Simulation summary

Sn$_{2}$Ga$_{2}$Au$_{5}$ (P$\bar{1}$, no. 2); r2SCAN; formation energy from the elements -0.1 eV/atom
PdCdRbBr$_{6}$ (C2, no. 5); HSE06; largest sphere-integrated Pd moment magnitude 0.52 Bohr magnetons; largest sphere-integrated Br moment magnitude 0.15 Bohr magnetons
KC$_{3}$O$_{4}$N$_{3}$ (C2/m, no. 12), H in an interstitial position; r2SCAN with HSE06 band edges; (+/0) level relative to the valence band maximum 0.57 eV; (+/0) level's depth below the conduction band minimum 1.04 eV
Bi6HfO8(PO4)2 (C2), F on O's site, site 2b at 0 0.76 0.5, in the growth that favours it most; r2SCAN with HSE06 band edges; charge-state +1 formation energy (E$_{F}$ at the VB maximum) -2.17 eV; charge-state 0 formation energy (E$_{F}$ at the VB maximum) 1.67 eV; charge-state -1 formation energy (E$_{F}$ at the VB maximum) 5.52 eV
CoMn$_{5}$ (Cmmm, no. 65); r2SCAN; pressure derivative of the highest mode frequency 4.4 cm-1/GPa; −∂ln ν/∂ln V for the topmost phonon mode 1.66; lowest Grüneisen parameter among modes from 50 cm-1 upward 0.8; bulk modulus B 94 GPa
Ga$_{2}$Yb (P6/mmm, no. 191); r2SCAN; interband part of Im ε(ω) at a photon energy of 0.5 eV 91; interband part of Im ε(ω) at a photon energy of 0.75 eV 46; interband part of Im ε(ω) at a photon energy of 1 eV 21; interband part of Im ε(ω) at a photon energy of 1.25 eV 14; interband part of Im ε(ω) at a photon energy of 1.5 eV 10; interband part of Im ε(ω) at a photon energy of 2 eV 15
Ru$_{2}$CoV (P4/mmm, no. 123); r2SCAN; interband part of Im ε(ω) at a photon energy of 3 eV 27; interband part of Im ε(ω) at a photon energy of 5 eV 8.0
film of cubic RhSi (110) on tetragonal TmOI (001); r2SCAN+rVV10; shortest interatomic distance across the interface 3.65 Å; interfacial dipole energy 0.37 eV
hexagonal VSi$_{2}$; revTPSS; net magnetic moment μ 0.0 Bohr magnetons per atom
In$_{3}$AsSb$_{2}$ (Imm2, no. 44); PBEsol; cell volume per atom 32 Å³ per atom
AlKF$_{4}$ (P2$_{1}$/m, no. 11), at 300 K; r2SCAN; median speed of the phonons responsible for heat conduction along the hardest heat-flow direction 2.2 km/s; median relaxation time τ of the heat carriers in the most thermally resistive direction 4.2 ps
VO$_{2}$ (C2/m, no. 12); r2SCAN+U; K$_{0}$ 165 GPa [experimental value: VO2 (monoclinic M1, P21/c): bulk modulus = 194 GPa (single crystal, 300 K, single-crystal XRD equation of state)]
La$_{2}$O$_{2}$Te (I4/mmm, no. 139); r2SCAN; electron DOS mass m$_{de}$ 4.0 m_e; electron effective density of states (Nc) at 300 K 2e+20 cm⁻³; gap to the next-higher conduction band 0.11 eV; hole effective mass 0.58 m_e; valence band DOS mass 3.3 m_e; effective density of states in the valence band at 300 K 1.5e+20 cm⁻³
tetragonal GeO$_{2}$ (110)/orthorhombic Rh$_{2}$S$_{3}$ (100) heterojunction; r2SCAN+rVV10 with HSE06 band edges; barrier height for holes going from GeO$_{2}$ to Rh$_{2}$S$_{3}$ -2.69 eV; barrier height for electrons going from Rh$_{2}$S$_{3}$ to GeO$_{2}$ -0.09 eV
Y3Mg2In4 (C2/m); r2SCAN; average Bader volume of Y 19.3 Å^3; average Bader volume of Mg 8.6 Å^3; average Bader volume of In 37.8 Å^3
HgCu$_{2}$GeSeTe$_{3}$ (Cm, no. 8), +1.2% biaxial strain in the (001) plane; r2SCAN; longest Hg bond length in the first coordination shell 2.863 Å; out-of-plane strain ε$_{⊥}$ for the (001) orientation -1.556 %